r²SCAN+rVV10 run on C5H9EuN2O8 in C222_1 finished: calculated lowest direct bandgap = 0.78 eV
HSE06 run on BiSAt in P2_1/m finished: calculated lowest direct bandgap = 2.01 eV, calculated band gap in the presence of spin-orbit coupling = 0.34 eV, calculated smallest direct gap including spin–orbit coupling (SOC) = 0.62 eV
HSE06 run on CeCa2RbCl8 in P2/m finished: calculated lowest direct bandgap = 4.86 eV
HSE06 run on Zn2PbF6 in P-31m finished: calculated lowest direct bandgap = 6.16 eV, calculated band gap in the presence of spin-orbit coupling = 5.34 eV, calculated smallest direct gap including spin–orbit coupling (SOC) = 5.74 eV
r²SCAN+rVV10 run on BiP2O6F in P21 finished: calculated lowest direct bandgap = 5.12 eV
HSE06 run on C16H20MnN10O4S2 in P-1 finished: calculated lowest direct bandgap = 3.33 eV
HSE06 run on rosiaite-type SrSb2O6 finished: calculated lowest direct bandgap = 5.13 eV, density ρ = 5.43 g/cm3, formation energy with respect to competing phases = -127 meV/atom
HSE06 run on CaBaSi in Pnma finished: calculated lowest direct bandgap = 0.66 eV
HSE06 run on PmNdO2Se in P3m1 (remark: 4f levels left out) finished: calculated lowest direct bandgap = 3.60 eV
HSE06 run on SnAu2CaSe4 in I222 finished: calculated lowest direct bandgap = 1.96 eV, calculated band gap in the presence of spin-orbit coupling = 1.74 eV, calculated smallest direct gap including spin–orbit coupling (SOC) = 1.91 eV
HISS run on cubic BP, at the r2SCAN geometry finished: calculated lowest direct bandgap = 4.84 eV [observed: BP (F-43m): smallest direct gap 4.25 eV (film, photo- and electroreflectance)]
HSE06 run on Cr4MgCu2S8 in R-3m finished: calculated lowest direct bandgap = 1.62 eV
HSE06 run on Ca3FeAlZr2SiO12 in I-42d finished: calculated lowest direct bandgap = 4.46 eV
HSE06 run on InCo4CuSe8 in F-43m finished: calculated lowest direct bandgap = 1.60 eV, calculated band gap in the presence of spin-orbit coupling = 0.73 eV, calculated smallest direct gap including spin–orbit coupling (SOC) = 1.45 eV
HSE06 run on SnAu2BaS4 in C222_1 finished: calculated lowest direct bandgap = 1.81 eV, calculated band gap in the presence of spin-orbit coupling = 1.39 eV, calculated smallest direct gap including spin–orbit coupling (SOC) = 1.74 eV
HSE06 run on C8H14ClGaN6S2 in P-1 finished: calculated lowest direct bandgap = 2.32 eV, calculated band gap in the presence of spin-orbit coupling = 2.27 eV